Computed values

ordered ZnSe<sub>0.5</sub>S<sub>0.5</sub> (#156), 2 + 2 superlattice by PET-OMAD-S (machine-learned potential) => atomic volume 20.8 Å³ per atom
Lu2ZrS (R-3m) by r²SCAN => atomic volume 23.6 Å³ per atom
RbCa2Ta3O10 (P4/mmm) by HSE06 => atomic volume 14.4 Å³ per atom [experiment: volume 13.99 Å³/atom (diffraction)]
LuPt2Cd (Fm-3m) by r²SCAN => atomic volume 18.4 Å³ per atom
Ra3BaAs2 (P-3m1) by r²SCAN => atomic volume 57.6 Å³ per atom
LaTiSbO6 (P312) by r2SCAN+rVV10 => atomic volume 13.5 Å³ per atom
tetragonal CsO<sub>2</sub> (#139) by PBE+D3 => atomic volume 25.3 Å³ per atom [experiment: volume 24.55 Å³/atom (diffraction)]
TaSi<sub>2</sub> (#139) by r2SCAN+rVV10 => atomic volume 14.4 Å³ per atom [experiment: TaSi2 (P6422): volume 14.47 Å³/atom (diffraction)]
SrAuAl (#198) by r²SCAN => atomic volume 26.5 Å³ per atom
SbS<sub>2</sub> (#12) by r2SCAN+rVV10 => atomic volume 26.7 Å³ per atom
Ta<sub>3</sub>Sb (#223) by r2SCAN+rVV10 => atomic volume 18.1 Å³ per atom [experiment: volume 18.24 Å³/atom (diffraction)]
MgIn<sub>2</sub>Si<sub>2</sub>O<sub>8</sub> (#14) by r²SCAN => atomic volume 12.1 Å³ per atom
Mo3Cu (Pm-3m) by PBE => atomic volume 14.8 Å³ per atom
scheelite-type YCrO<sub>4</sub> by PBE+U => atomic volume 12.0 Å³ per atom [experiment: YCrO4 (I41/amd): volume 13.17 Å³/atom (diffraction)]
Na<sub>2</sub>BeP<sub>2</sub>O<sub>7</sub> (#5) by HSE06 => atomic volume 12.9 Å³ per atom
Mn<sub>2</sub>FePdNi<sub>4</sub> (#115), 1 + 1 superlattice by PBEsol => atomic volume 11.6 Å³ per atom
antifluorite Na<sub>2</sub>Se (#225) by r²SCAN => atomic volume 26.1 Å³ per atom [experiment: volume 26.31 Å³/atom (diffraction)]
Hf<sub>2</sub>TiNbTe<sub>2</sub> (#99) by r2SCAN+rVV10 => atomic volume 23.1 Å³ per atom
zinc-blende GaSb (#216), +1% uniaxial strain along [001] by PBEsol => atomic volume 28.6 Å³ per atom
U<sub>2</sub>O<sub>5</sub> (#12) by r2SCAN+U => atomic volume 13.4 Å³ per atom [experiment: U2O5 (Pnma): volume 16.04 Å³/atom (diffraction)]
AlBP<sub>2</sub> (#115), at 10 GPa by r²SCAN => atomic volume 14.8 Å³ per atom
Li<sub>2</sub>CN<sub>2</sub> (#139), -3% biaxial strain in the (001) plane by r²SCAN => atomic volume 11.1 Å³ per atom [experiment: unstrained Li2CN2 (I4/mmm): volume 11.78 Å³/atom (diffraction)]
rhombohedral Sb (R-3m), at 2 GPa by PET-OMat-S (machine-learned potential) => atomic volume 30.5 Å³ per atom [experiment: Sb (R-3m) at ambient pressure: volume 30.20 Å³/atom (diffraction)]
rhombohedral GeTe, -2% biaxial strain in the (0001) plane by PET-OMAD-S (machine-learned potential) => atomic volume 25.7 Å³ per atom [experiment: unstrained GeTe (Fm-3m): volume 27.27 Å³/atom (diffraction)]
YScTe<sub>2</sub> (#164) by r2SCAN+rVV10 => atomic volume 27.3 Å³ per atom
Cs<sub>3</sub>Pd<sub>3</sub>S<sub>4</sub> (#65) by r²SCAN => atomic volume 31.4 Å³ per atom
NaPCO (#160) by LAK => atomic volume 19.6 Å³ per atom
LaSi2Ge2 (P-3m1) by PBEsol => atomic volume 21.1 Å³ per atom
LiCaLaSe3 (Cmcm) by r2SCAN+rVV10 => atomic volume 26.1 Å³ per atom
half-Heusler MgPtSb by r2SCAN+rVV10 => atomic volume 20.6 Å³ per atom
ScPdPtGa (#216) by PBE => atomic volume 16.4 Å³ per atom
ordered Ba<sub>0.5</sub>Sr<sub>0.5</sub>F<sub>2</sub> (#129), +0.5% biaxial strain in the (001) plane by LDA => atomic volume 16.7 Å³ per atom